First-principles data

AlB2-type ScB₂ / r²SCAN, at 300 K with vibrations / equilibrium volume at 300 K (r2SCAN + phonons): 10.17 Å3/atom [expt.: volume = 10.08 Å³/atom (diffraction)]